r2SCAN predicts that ScZr$_{2}$Ag (Pmma) has an unscreened intraband plasma energy of 2.97 eV, a smallest eigenvalue of the unscreened plasma frequency tensor of 2.46 eV, a lowest volume plasmon energy E$_{p}$ of 13.82 eV, a localized surface plasmon resonance quality factor −ε$_{1}$/ε$_{2}$ at 633 nm of 0.12, a percentage of solar radiation absorbed by an opaque slab of 39 % and a daylight transmittance of a 10 nm film of 21 %. r2SCAN predicts that Lu$_{2}$BiO$_{2}$ (I4/mmm) has a density of states at the Fermi energy of 0.11 per eV per atom. r2SCAN gives SrScNi10 (Pmmm) an average Bader charge of Sr of 1.29 e, an average Bader charge of Sc of 1.68 e and an average Bader charge of Ni of -0.30 e. r²SCAN+rVV10 gives Cr$_{Si}$ (site 2 of 2) in two-layer pseudowollastonite (monocalcium silicate) (on 1 of 6 sublattice sites) a M$_{tot}$ per cell of 2 Bohr magnetons and a highest spin moment of any atom of 1.552 Bohr magnetons. r2SCAN gives Zr3Si (Pnma) a ΔE$_{f}$ of -0.55 eV/atom. Experimentally, Zr3Si (P42/n) has a formation enthalpy of -52 kcal/mol (single crystal, 298.15 K). r2SCAN predicts that the Ni 2p core level of Ni$_{2}$SnP (Pnma) (reference: NiAl, in space group 221) has a Fermi-level-referenced binding energy (BE) of 852.96 eV, a BE shift of 0.16 eV, an initial-state term of the binding energy shift ΔE$_{B}$ of 0.23 eV and a screening contribution to the core-level shift of -0.06 eV. r2SCAN predicts that magnesium metavanadate (C2/c) has a stiffness matrix element C$_{46}$ of -4.3 GPa. r2SCAN predicts that germanium(IV) oxide (Cc) has an optical dielectric constant of 2.61, a vibrational part of the static dielectric constant of 2.39, a n of 1.62, a refractive index anisotropy (Δn) of 0.007, a reflectivity below the band gap of 0.055 and an electronic polarisability of 4.04 Å³ per formula unit. In the lab, GeO2 (P42/mnm) shows an electronic permittivity of 4.4 (along c). In the lab, GeO2 (hexagonal, P3121) shows a size of the birefringence of 0.04. In the lab, GeO2 (phase not stated) shows a refractive index of 1.708 (at 589 nm, 4-coordinate polymorph). r2SCAN gives SrMg4Ge3 (P4/mmm) a computed E$_{gap}$ of 0.00 eV. revPBE gives otavite (cadmium(II) carbonate) a ΔE$_{f}$ of -1.24 eV/atom. In the lab, it shows a formation enthalpy of -750.6 kJ/mol, or -1.556 eV/atom (otavite, 298 K). r2SCAN predicts that HfRh$_{4}$Zn$_{2}$In (P4/mmm) has a ρ (I ∥ a) at 300 K of 8.0 micro-ohm cm and a resistivity parallel to c at 300 K of 6.7 micro-ohm cm. r2SCAN gives Hf$_{2}$Rh$_{2}$In (P4/mbm) a density of states at the Fermi energy of 0.56 per eV per atom.